What is the electron affinity of Rn? It is zero or negative, since the atom doesn't bind an extra electron.

For Th, the electron affinity is 59 kJ/mol.